Calculated properties

Within GGA-PBEsol, Al2S3 (Cm) (remark: doubtful) is found to have a directionally averaged hole effective mass (harmonic mean) of 1.080 m₀.
Within r2SCAN + SOC, free holes in AlGaMgTe3Se (P1) is found to have a thermoelectric power at 900 K and a carrier density of 1e+18 cm⁻³ of 720 uV/K, a thermoelectric power at 900 K and a carrier density of 1e+19 cm⁻³ of 522 uV/K, a thermoelectric power at 900 K and a carrier density of 1e+20 cm⁻³ of 328 uV/K and a thermoelectric power at 900 K and a carrier density of 1e+21 cm⁻³ of 152 uV/K.
Within r2SCAN+rVV10, Y4LaTe6 (Cmcm) is found to have a n(La 5d) per atom summed over filled states of 1.9, a n(La 4f) per atom summed over filled states of 0.2, a barycentre of the filled part of the La 4f band referenced to the Fermi energy of -2.43 eV, a n(Y 4d) per atom summed over filled states of 2.2, a n(Te 5s) per atom summed over filled states of 1.7 and a barycentre of the filled part of the Te 5s band referenced to the Fermi energy of -12.35 eV.
Within r2SCAN with HSE06 band edges, a substitutional Se impurity at the P site (Se_P) in Cu4SiP8 (I4_1/a) (Wyckoff position 16f (0.09, 0.14, 0.37)) is found to have an E_ZPL (hole capture, initial charge 0) of 1.33 eV, a Franck–Condon shift for hole capture at charge 0 of 0.40 eV, a mean phonon energy Eph for capture of a hole by the 0 charge state of 24 meV, a lower bound on the Huang–Rhys factor S for hole capture in charge state 0 of 16.3, a ΔEb (classical, nonradiative hole capture, q = 0) of 0.55 eV and a luminescence band maximum for radiative capture of a hole by the defect with charge 0 of 0.93 eV.
Within mBEEF, Nb3Hf3Ge2Si (P-62m) is found to have an average DOS within approximately ±0.2 eV of the Fermi level of 0.513 states/eV per atom.
Zn3PdRh2 (P4/mmm) ((100) biaxial strain, ε = +1%) was studied in r²SCAN, where its mean atomic volume equals 13.6 Å³ per atom.
TaRuSr2O6 (C2/m) was studied in r²SCAN, where its m(Ru) equals 0.61 μ_B.
Bi3Pb3Ce2 (Pmmm) was studied in r2SCAN+rVV10, where its resistivity–mean free path product along the worst axis equals 18.5 ×10⁻¹⁶ Ω m².
Cr on Mg's site in Sr2MgH6 (P-3m1) (in equilibrium with the phases into which the crystal would decompose) was studied in r2SCAN with HSE06 band edges, where its formation energy at the VBM for charge state +4 equals -4.91 eV, its formation energy at the VBM for charge state +3 equals -3.51 eV, its formation energy at the VBM for charge state +2 equals -2.06 eV, its formation energy at the VBM for charge state +1 equals -1.54 eV, its formation energy at the VBM for charge state 0 equals 1.14 eV and its formation energy at the VBM for charge state -1 equals 4.39 eV.
Dy6TeO12 (R-3) was studied in r²SCAN, where its rigidity modulus equals 77.1 GPa and its Young's modulus E equals 199 GPa.
CsCO3 (P21/c) was studied in HSE06, where its calculated band gap Eg equals 6.49 eV.
Within rigid-ion Morse (force field), CaGe2O5 (P-1) (remark: doubtful; without LO-TO splitting) is found to have a maximum zone-center phonon frequency (no LO-TO splitting) of 942 cm-1.
Zn2SrBa (P4/mmm) was studied in r²SCAN, where its reflectivity at 450 nm equals 65 %, its reflectivity at 550 nm equals 62 %, its reflectivity at 633 nm equals 61 % and its reflectivity at 650 nm equals 61 %.
Within r²SCAN, TlLiHPO3 (C2) (remark: signs depend on the cell's orientation) is found to have a d23 coefficient for second-harmonic generation of 3.53 pm/V, a d22 coefficient for second-harmonic generation of -3.52 pm/V, a d16 coefficient for second-harmonic generation of 0.79 pm/V and a d14 coefficient for second-harmonic generation of -0.38 pm/V.
Within r2SCAN + SOC, free carriers (electrons) in SmLiGe (P-62m) (remark: The undoped crystal's own electrons and holes change the coefficient by 10 μV/K or more up to 10¹⁹ per cm³ at 300 K, up to 10²⁰ at 600 K and up to 10²⁰ at 900 K, and the second set's often at heavier doping and lower temperature too. Those values hang on the overlap, and on giving electrons and holes the same relaxation time. r2SCAN can close a real gap. In the DFT code and without spin-orbit coupling, HSE06 gives these bands no gap) is found to have a thermoelectric power at 600 K and a carrier density of 1e+18 cm⁻³ of -47 uV/K, a thermoelectric power at 600 K and a carrier density of 1e+19 cm⁻³ of -53 uV/K, a thermoelectric power at 600 K and a carrier density of 1e+20 cm⁻³ of -76 uV/K and a thermoelectric power at 600 K and a carrier density of 1e+21 cm⁻³ of -23 uV/K.
X1-La2SiO5 was studied in an estimate of Ce³⁺'s light (PBEsol ΔSCF and a learned potential's force constants), where its estimated Stokes shift of the Ce³⁺ emission equals 0.14 eV and its predicted full width at half maximum of each of the two Ce³⁺ emission sub-bands at 300 K equals 153 meV.
amorphous Si39Bi33Pb28 oxide was studied in r2SCAN+rVV10 (remark: a learned potential made the glass), where its ε∞ equals 3.89 and its εs equals 17.3.
the Sr3Ge2N2 (2 0 -1) surface (P2_1/m) (top layer Sr, then Sr and Ge) was studied in r²SCAN, where its specific surface energy equals 0.72 J/m².
C12H15N3S2 (Cc) was studied in r2SCAN+rVV10, where its elastic modulus c11 equals 16.4 GPa, its elastic modulus c12 equals 13.7 GPa, its elastic modulus c13 equals 7.1 GPa, its elastic modulus c22 equals 19.8 GPa, its elastic modulus c23 equals 6.1 GPa and its elastic modulus c33 equals 17.4 GPa.
Within r²SCAN, NiW3P4 (Pm) is found to have an average QTAIM charge of W of 0.95 e, an average QTAIM charge of Ni of 0.26 e and an average QTAIM charge of P of -0.78 e.
Within r2SCAN+rVV10, Ta2OCl8 (C2/m) is found to have an energy separation ΔE to the next valence band of 0.17 eV.
Interstitial O (O_i) in Al4Ba3O9 (P-1) (growth conditions most conducive to defect formation) was studied in r2SCAN with HSE06 band edges (remark: further charges may be stable), where its formation energy with the Fermi level at midgap equals 1.51 eV.
Within r2SCAN+rVV10, Be2N3H3B2F4 (P1) is found to have a D_calc of 1.90 g/cm3, an energy above the convex hull of competing phases of 22 meV atom⁻¹ and a cohesive energy (E_coh) of 5.23 eV per atom.
Within r2SCAN+DMFT at 600 K, SnTi3O8 (P2) is found to have a fraction of states at the poorer edge of the gap from a single magnetic species in dynamical mean-field theory of 0.00 %.